Crystal & Space group & Case & Functional & Remark & Result & measured \\
\hline
tetragonal Ba₄PbBr₃ & No. 139 & - & r2SCAN+rVV10 & - & energy above hull 17 meV/atom; cohesive energy 3.76 eV/atom; states at Fermi level 0.33 per eV per atom; unenhanced Sommerfeld coefficient 6.32 mJ/(mol K²); density 5.31 g/cm³; formation energy with spin-orbit coupling -1.711 eV/atom & - \\
Li2ZrGeO & P4/mmm & - & r2SCAN meta-GGA & - & energy above hull 0.0 meV/atom; cohesive energy 4.68 eV/atom; states at Fermi level 0.05 per eV per atom; unenhanced Sommerfeld coefficient 0.65 mJ/(mol K²); density 4.78 g/cm³ & - \\
rhombohedral Sr₆YAl(BO₃)₆ & No. 148 & - & r2SCAN meta-GGA & - & vibrational entropy (50 K) 35 J/(mol K); vibrational entropy (100 K) 147 J/(mol K); vibrational entropy (200 K) 381 J/(mol K); vibrational entropy (298 K) 573 J/(mol K); vibrational entropy (600 K) 1005 J/(mol K); vibrational entropy (1000 K) 1373 J/(mol K) & - \\
MgHfRhCu & F-43m & - & r2SCAN meta-GGA & - & energy above hull 75 meV/atom; cohesive energy 4.81 eV/atom; states at Fermi level 0.62 per eV per atom; unenhanced Sommerfeld coefficient 5.80 mJ/(mol K²); density 9.61 g/cm³; formation energy with spin-orbit coupling -0.458 eV/atom & - \\
tetragonal TiNbZn₆ & No. 123 & - & PBEsol+DMFT & - & electronic heat capacity coefficient γ 13.248 mJ/(mol K²) & - \\
rutile-type nickel fluoride (NiF2) & - & - & r2SCAN+U & - & isochoric heat capacity (50 K) 8.1 J/(mol K); isochoric heat capacity (100 K) 26.7 J/(mol K); isochoric heat capacity (200 K) 51.9 J/(mol K); isochoric heat capacity (298 K) 62.4 J/(mol K); isochoric heat capacity (600 K) 71.4 J/(mol K); isochoric heat capacity (1000 K) 73.5 J/(mol K) & heat capacity 15.31 cal/(mol K) (298 K) \\
trigonal FeHfSb₂ & No. 164 & - & PBEsol+DMFT & - & electronic heat capacity coefficient γ 8.484 mJ/(mol K²) & - \\
hexagonal TaNb₂AlB₈ & No. 191 & - & PBEsol+DMFT & - & electronic heat capacity coefficient γ 8.18 mJ/(mol K²) & - \\
RbCo2Se2 & I4/mmm & - & PBEsol+DMFT & - & electronic heat capacity coefficient γ 35.090 mJ/(mol K²) & - \\
cubic MnPdZn₂ & No. 225 & - & r2SCAN meta-GGA & - & energy above hull 5 meV/atom; cohesive energy 2.92 eV/atom; states at Fermi level 0.32 per eV per atom; unenhanced Sommerfeld coefficient 2.96 mJ/(mol K²); density 8.65 g/cm³ & - \\
monoclinic WMo₂Al₈ & No. 12 & - & PBEsol+DMFT & - & electronic heat capacity coefficient γ 1.42 mJ/(mol K²) & - \\
cubic MgZrIrCo & No. 216 & (110) biaxial strain, ε = -1.5% & PBEsol+DMFT & - & electronic heat capacity coefficient γ 3.160 mJ/(mol K²) & - \\
hexagonal ScAgGe & No. 189 & - & r2SCAN meta-GGA & - & vibrational entropy (50 K) 10.2 J/(mol K); vibrational entropy (100 K) 35.4 J/(mol K); vibrational entropy (200 K) 76.8 J/(mol K); vibrational entropy (298 K) 104.4 J/(mol K); vibrational entropy (600 K) 155.4 J/(mol K); vibrational entropy (1000 K) 193.2 J/(mol K) & - \\
tetragonal MgMn₃Pd₁₂ & No. 123 & - & r2SCAN meta-GGA & - & energy above hull 4 meV/atom; cohesive energy 4.17 eV/atom; states at Fermi level 0.86 per eV per atom; unenhanced Sommerfeld coefficient 32.5 mJ/(mol K²); density 10.19 g/cm³ & - \\
tetragonal YFeC & No. 129 & - & PBEsol+DMFT & - & electronic heat capacity coefficient γ 7.989 mJ/(mol K²) & - \\
tetragonal LaMgIn₆ & No. 123 & - & r2SCAN meta-GGA & - & energy above hull 60 meV/atom; cohesive energy 2.79 eV/atom; states at Fermi level 0.59 per eV per atom; unenhanced Sommerfeld coefficient 11.20 mJ/(mol K²); density 6.84 g/cm³ & - \\
melt-quenched amorphous SiO₂/Ta₂O₅-doped HfO₂ (6.3 mol% SiO₂ and 4.7 mol% Ta₂O₅) & - & - & r2SCAN+rVV10 & a learned potential made the glass & vibrational entropy at 300 K 2.41 k_B per atom; zero-point energy 70.0 meV/atom & - \\
hexagonal LaAuSb & No. 194 & - & r2SCAN+rVV10 & - & volume at 300 K 26.97 Å³/atom; density at 300 K 9.39 g/cm³; static bulk modulus 72 GPa; bulk modulus at 0 K 72 GPa; bulk modulus at 300 K 69 GPa; heat capacity at constant pressure at 300 K 75.0 J/(mol K) & volume 26.13 Å³/atom (295 K, diffraction) \\
cubic MgRuPdIn & No. 216 & (111) biaxial strain, ε = -2.4% & PBEsol+DMFT & - & electronic heat capacity coefficient γ 4.988 mJ/(mol K²) & - \\
rhombohedral NiScF₆ & No. 148 & - & r2SCAN+U & - & isochoric heat capacity (50 K) 27.2 J/(mol K); isochoric heat capacity (100 K) 76.8 J/(mol K); isochoric heat capacity (200 K) 138.4 J/(mol K); isochoric heat capacity (298 K) 165.6 J/(mol K); isochoric heat capacity (600 K) 189.6 J/(mol K); isochoric heat capacity (1000 K) 196.0 J/(mol K) & - \\
cubic Ti₆PtAg & No. 200 & - & PBEsol+DMFT & - & electronic heat capacity coefficient γ 26.064 mJ/(mol K²) & - \\
L12 HoAl₃ & - & - & r2SCAN meta-GGA & - & energy above hull 7 meV/atom; states at Fermi level 0.27 per eV per atom; unenhanced Sommerfeld coefficient 2.56 mJ/(mol K²); density 5.44 g/cm³ & density 5.324 g/cm³ (cubic, X-ray density) \\
Sc2ZrZnN & P4/mmm & - & r2SCAN meta-GGA & - & energy above hull 28 meV/atom; cohesive energy 5.05 eV/atom; states at Fermi level 0.38 per eV per atom; unenhanced Sommerfeld coefficient 4.45 mJ/(mol K²); density 5.10 g/cm³ & - \\
monoclinic Ta₄V₂N₃ & No. 12 & - & PBEsol+DMFT & - & electronic heat capacity coefficient γ 13.176 mJ/(mol K²) & - \\
orthorhombic Mg₂CdSeS₂ & No. 36 & - & self-consistent phonons (a learned potential corrected by r2SCAN+rVV10, on DFT's structure as the potential relaxed it when warm) & - & vibrational entropy at 300 K by SCPH in a potential corrected to r2SCAN 185.4 J/(mol K); vibrational free energy at 300 K by SCPH in a potential corrected to r2SCAN -11.1 meV per atom; volume at 300 K by SCPH in a potential corrected to r2SCAN 24.53 Å³ per atom; anharmonicity σ at 300 K by SCPH in a potential corrected to r2SCAN+rVV10 0.242 & - \\
Y2ON & C2/c & - & r2SCAN meta-GGA & - & energy above hull 30 meV/atom; cohesive energy 6.55 eV/atom; states at Fermi level 0.22 per eV per atom; unenhanced Sommerfeld coefficient 2.08 mJ/(mol K²); density 6.08 g/cm³ & - \\
tetragonal BeGaAlSe₄ & No. 82 & - & r2SCAN meta-GGA & - & isochoric heat capacity (50 K) 44.8 J/(mol K); isochoric heat capacity (100 K) 91.7 J/(mol K); isochoric heat capacity (200 K) 137.2 J/(mol K); isochoric heat capacity (298 K) 154.7 J/(mol K); isochoric heat capacity (600 K) 169.4 J/(mol K); isochoric heat capacity (1000 K) 172.9 J/(mol K) & - \\
tetragonal AgAu₇Ga₂Sn₂ & No. 139 & - & r2SCAN meta-GGA & - & energy above hull 67 meV/atom; cohesive energy 3.32 eV/atom; states at Fermi level 0.31 per eV per atom; unenhanced Sommerfeld coefficient 8.9 mJ/(mol K²); density 12.16 g/cm³; formation energy with spin-orbit coupling -0.079 eV/atom & - \\
cubic MgZrIrIn & No. 216 & - & DFT-LDA & - & lowest optical phonon at the zone centre (negative if imaginary) 134.6 cm⁻¹; mean electronic relative permittivity 20.09; mean linear thermal expansion coefficient at 300 K 9.733 10⁻⁶/K; mean Grüneisen parameter at 300 K 1.977; heat capacity at constant pressure at 300 K 94.76 J/(mol K); entropy at 298.15 K 133.08 J/(mol K) & - \\
Sr3Pt4In7 & C2/m & - & r2SCAN meta-GGA & - & energy above hull 33 meV/atom; cohesive energy 3.96 eV/atom; states at Fermi level 0.38 per eV per atom; unenhanced Sommerfeld coefficient 12.5 mJ/(mol K²); density 9.29 g/cm³; formation energy with spin-orbit coupling -0.733 eV/atom & - \\
tetragonal Ni₂ZrGe₂ & No. 139 & - & PBEsol+DMFT & - & electronic heat capacity coefficient γ 6.945 mJ/(mol K²) & - \\
orthorhombic Mg₅In₄Ga₂ & No. 55 & - & r2SCAN meta-GGA & - & energy above hull 32 meV/atom; cohesive energy 2.28 eV/atom; states at Fermi level 0.32 per eV per atom; unenhanced Sommerfeld coefficient 8.2 mJ/(mol K²); density 4.98 g/cm³ & - \\